First-principles data

- Y4GeO8 [Pnma], Ge vacancy, in the growth that favours it most: r2SCAN with HSE06 band edges charge-state +2 formation energy (EF at the VB maximum) 3.07 eV, charge-state +1 formation energy (EF at the VB maximum) 3.61 eV, charge-state 0 formation energy (EF at the VB maximum) 4.42 eV, charge-state -1 formation energy (EF at the VB maximum) 6.25 eV, charge-state -2 formation energy (EF at the VB maximum) 7.59 eV, charge-state -3 formation energy (EF at the VB maximum) 9.94 eV
- Pd5Cu4In [P4/mmm]: r²SCAN (remark: metallic, and in good metals electrons carry most of the heat) K/G 3.27, longitudinal speed of sound 4.67 km s⁻¹, shear wave velocity 2.18 km s⁻¹, average sound velocity 2.45 km s⁻¹, T_Debye 303 K, minimum lattice thermal conductivity 0.86 W m-1 K-1
- Li2O [Fm-3m], Be substituting for Li, 1 in 32: MACE-MPA-0 (machine-learned potential) substitutional energy -0.59 eV
- La3Mg2Au3Tl [Amm2], neutral vacancy on the Au sublattice (V_Au), 2a position, fractional coordinates 0, 0, 0.61, gold-rich environment: r²SCAN energy of formation 2.05 eV
- a-Al0.45Si0.31Sc0.16La0.08O1.655: HSE (remark: a learned potential made the glass) theoretical band gap Eg including band-tail states 5.587 eV
- Nb3Au2 [I4/mmm], +1% biaxial strain in the (001) plane: r²SCAN a-axis length 3.434 angstrom, cell length c 15.14 angstrom, ρ 12.51 g/cm^3, average nearest-neighbor distance 2.856 angstrom, distance from gold to the closest atom in its first coordination shell 2.853 angstrom, distance from gold to the furthest atom in its first coordination sphere 3.434 angstrom [experimental value: unstrained Nb3Au2 (I4/mmm): a = 3.38, c = 15.18 Å (diffraction)]
- Ge5SSe2Te2 [R3m], under biaxial strain of -1% in the (0001) plane: PET-OMat-S (machine-learned potential) lowest zone-center optical phonon frequency (negative if imaginary) 34.62 cm⁻¹
- Ho6CoTe2 [P-62m]: r2SCAN+rVV10 average QTAIM atomic volume of Ho 21.2 Å3, average QTAIM atomic volume of Co 28.3 Å3, average QTAIM atomic volume of Te 36.4 Å3
- NiMoO4 (nickel molybdate) [P2_1/c]: r2SCAN+U K0 90 GPa
- RbTeF5 [Pnma]: r²SCAN theoretical E_gap 5.69 eV
- Fe2NiSi [F-43m]: r²SCAN pressure coefficient of the highest-frequency mode 3.1 cm-1/GPa, Grüneisen parameter of the highest-frequency mode 1.96, smallest Gruneisen parameter of phonon modes at 50 cm-1 and above 1.9, bulk modulus B 210 GPa
- Ba2AgGa [P4/mmm]: r²SCAN 5d-projected local density of states at the Fermi level per eV per barium atom 0.45, 4d-projected local density of states at the Fermi level per eV per silver atom 0.030, 4s-projected local density of states at the Fermi level per eV per gallium atom 0.037, 4p-projected local density of states at the Fermi level per eV per gallium atom 0.82
- Zn2BeO3 [Cmc21], temperature: 300: r²SCAN c-axis phonon thermal conductivity κph at room temperature (Boltzmann transport equation, r²SCAN meta-GGA) 21.56 W m-1 K-1, r2SCAN gain in phonon thermal conductivity at room temperature with all elements monoisotopic 6.1 %
- Ni2BC [Amm2], 3 + 3 superlattice: PET-OMat-S (machine-learned potential) (remark: doubtful: the cell is unstable against strain in DFT) G_VRH 63.14 GPa, Young's modulus (Voigt–Reuss–Hill average) 172.6 GPa, VRH Poisson's ratio 0.367, longitudinal sound velocity vl (polycrystalline) 6.516 km s⁻¹, speed of sound (shear waves, polycrystal) 2.989 km s⁻¹, elastic Debye temperature θD 496.6 K
- KNaCdTe2 [I-4m2]: PET-OMAD-S (machine-learned potential) K0 18 GPa
- Mn6OF11 [C2]: HSE max abs(m) in Mn atomic spheres 4.28 μ_B